- WMoS4 (P-6m2), Nb on W's site: r2SCAN+rVV10 with HSE06 band edges transition level ε(0/1-) measured from the VBM 0.09 eV, transition level ε(0/1-) measured down from the CBM 1.28 eV
- Pt2 Te3 (R-3m, rhombohedral), neutral Te vacancy defect (v_Te), Wyckoff 6c, x = 0, y = 0, z = 0.36, tellurium-rich: r2SCAN+rVV10 ΔEf without atomic relaxation 2.28 eV, Δμ_tot 0.0 μ_B
- As4 Ba4 Ge1 (P-43n, cubic): r2SCAN+rVV10 mean atomic volume 33.4 Å³/atom [experiment: volume 33.56 Å³/atom (diffraction)]
- Cu5 Sn2 Ti1 (P4/mmm, tetragonal): r²SCAN DOS at EF 0.32 per eV per atom
- Bi6 O12 Zr1 (R-3, rhombohedral): r²SCAN calculated VBM–CBM gap 0.00 eV
- Br6 K1 Re1 (R-3, rhombohedral), (0001)-plane biaxial strain: -1%: PBEsol mean atomic volume 31.3 Å³/atom
- t-Se: r2SCAN+rVV10 elastic shear modulus 11 GPa, Young's modulus of elasticity 29 GPa [experiment: shear modulus 6.46 GPa (gray), Young's modulus 24 GPa]
- Fe8 Ir1 Nb3 (P3m1, trigonal): r²SCAN d ln M/d ln V 1.08, bulk modulus of elasticity 175 GPa
- C2 Ge1 P1 Ta4 (P-6m2, hexagonal): r²SCAN interband part of Im ε(ω) at a photon energy of 0.5 eV 51, interband part of Im ε(ω) at a photon energy of 0.75 eV 30, interband part of Im ε(ω) at a photon energy of 1 eV 35, interband part of Im ε(ω) at a photon energy of 1.25 eV 38, interband part of Im ε(ω) at a photon energy of 1.5 eV 30, interband part of Im ε(ω) at a photon energy of 2 eV 24
- a-N18.18O45.45Si36.36, La incorporated on the Si site (La_Si), average over sites: r²SCAN (remark: the same calculation in HSE06 failed its lab check in oxides; a learned potential made the glass) transition level ε(0/1-) measured from the VBM 0.88 eV
- BaPd4B (Pnma), (001) surface, 11.9 Å film: HSE06 density of states within about 0.2 eV of the Fermi energy 0.180 states/eV per atom
- Hf1 O2 Sc2 (Immm, orthorhombic), using the Sc2HfN2 cell parameters: r²SCAN lowest optical phonon frequency at Γ (imaginary shown as negative) 122.9 1/cm